Simulation summary

r²SCAN+U run on MnCr2TiO6 [R3] finished: calculated smallest direct gap = 2.32 eV
DFT (PBEsol) run on Mg₂LaPtGa [I4mm, no. 107] finished: room-temperature resistivity = 23 μΩ·cm
r²SCAN+rVV10 run on Cs₃SnGe₂Cl₉ [P3̄m1, no. 164] finished: electron effective mass m* = 0.31 mₑ
r²SCAN+rVV10 shifted to the HSE06 gap run on Na₂ErYTe₄ [P2/m, no. 10] finished: refractive index at 589 nm normal to the ab plane = 2.72, b-axis refractive index at 589 nm = 3.02, refractive index along the a axis at 589 nm = 3.02
r²SCAN+rVV10 run on CdO(100) on Ca₂GeO₄(100) finished: work of separation (WoS) = 1.07 J m-2, shortest nearest-neighbor distance across the interface = 2.16 Å, interface dipole (ID) = 1.47 eV
r2SCAN meta-GGA run on double perovskite calcium magnesium tungstate finished: second-order elastic constant C46 = 0.6 GPa
r²SCAN+rVV10 run on C₁₈H₂₀CuN₂O₄ [P1̄, no. 2] finished: μ_0M_s = 0.030 T
r2SCAN meta-GGA run on BaRhP [P2₁3, no. 198] finished: optical dielectric constant (real part, 633 nm) = 9.3, imaginary part of the dielectric function at 633 nm = 18
r²SCAN with HSE06 band edges run on Sm₂O₂(CN₂) [P3̄m1, no. 164], N on the O site, defect formation energy minimized over growth conditions finished: formation energy in the -1 charge state with the Fermi level at the valence band maximum = 3.48 eV
QSGW run on AgBiP₂Se₆ [R3̄, no. 148], lattice parameters and atomic positions from r2SCAN+rVV10 finished: calculated smallest direct gap = 2.53 eV; vs lab value: smallest direct gap 1.67 eV (20 K, micro-thermoreflectance)
r²SCAN shifted to the HSE06 gap run on In₂SiF₆ [P6₃mc, no. 186] finished: direct optical absorption onset E_onset at 1 μm⁻¹ = 4.66 eV, calculated blueshift of the absorption onset from the bandgap = 0.00 eV, direct optical absorption onset E_onset at 10 μm⁻¹ = 4.73 eV, absorption coefficient at 589 nm from direct transitions = 0.00 per μm, ideal solar cell efficiency for a 0.5 μm thick absorber with direct absorption only = 0.0 %
r²SCAN+D3(BJ) run on In2Al5GaTe4S4 [Cm], +2.4% biaxial strain in the (100) plane finished: calculated band gap = 0.5 eV
r²SCAN+U+rVV10 run on Mn5SnO12 [C2/m] finished: vibrational Helmholtz free energy at 50 K = 80 meV atom⁻¹, vibrational Helmholtz free energy at 100 K = 79 meV atom⁻¹, vibrational Helmholtz free energy at 200 K = 73 meV atom⁻¹, vibrational Helmholtz free energy at 298 K = 62 meV atom⁻¹, vibrational Helmholtz free energy at 600 K = -7 meV atom⁻¹, vibrational Helmholtz free energy at 1000 K = -152 meV atom⁻¹
r2SCAN meta-GGA run on Sr₂Nb₅O₉ [P4/mmm, no. 123], (001)-oriented surface finished: r2SCAN molecular adsorption energy of N₂ = -1.35 eV
r2SCAN meta-GGA run on Sc₃NbCo₈ [R3m, no. 160] finished: E_form = -0.2 eV/atom
r2SCAN meta-GGA run on K2O2 [Cmce] finished: atomic volume = 19 Å3/atom; vs lab value: volume 19.10 Å³/atom (diffraction)